Computed values

Crystal & Symmetry & Case & Method & Remark & Photon energy of Mn(II) emission [eV] \\
\hline
Ca$_3$Mg$_5$F$_{16}$ & P2/c, #13 & ion: Mn2+ & a hybrid's calculation of manganese's light (HSE06 ΔSCF on r²SCAN+U's structure, scaled to measurement) & - & 2.45 \\
Li$_2$ZnSiS$_4$ & Pna2$_1$, #33 & - & a hybrid's calculation of manganese's light (HSE06 ΔSCF on r²SCAN+U's structure, scaled to measurement) & - & 2.121 \\
Tl$_2$Zn$_3$F$_8$ & R$\bar{3}$m, #166 & - & a hybrid's calculation of manganese's light (HSE06 ΔSCF on r²SCAN+U's structure, scaled to measurement) & - & 1.977 \\
fluoroperovskite caesium calcium fluoride & - & - & a hybrid's calculation of manganese's light (HSE06 ΔSCF on r²SCAN+U's structure, scaled to measurement) & - & 2.301 \\
LiZnScO3 & Pnma & - & a hybrid's calculation of manganese's light (HSE06 ΔSCF on r²SCAN+U's structure, scaled to measurement) & - & 1.56 \\
calcium niobium gallium silicate & P321, #150 & - & a hybrid's calculation of manganese's light (HSE06 ΔSCF on r²SCAN+U's structure, scaled to measurement) & - & 2.087 \\
ZnSO4 & Pnma & - & a hybrid's calculation of manganese's light (HSE06 ΔSCF on r²SCAN+U's structure, scaled to measurement) & - & 1.79 \\
cadmium metaborate & P6$_3$, #173 & - & a hybrid's calculation of manganese's light (HSE06 ΔSCF on r²SCAN+U's structure, scaled to measurement) & - & 2.3 \\
Mg$_2$ZnWO$_6$ & R3, #146 & - & a hybrid's calculation of manganese's light (HSE06 ΔSCF on r²SCAN+U's structure, scaled to measurement) & relaxed in a mixed state, so perhaps too high & 1.579 \\